Simulation summary

compound	symmetry	functional	shear modulus [GPa]	Young's modulus [GPa]	Poisson ratio	density [g/cm³]	hydrostatic bulk modulus [GPa]	universal anisotropy index	experiment
NaGaSi2O6	C2/c	r2SCAN	74.6	188	0.26	3.89	127	0.31	bulk modulus = 122 GPa (clinopyroxene, 300 K)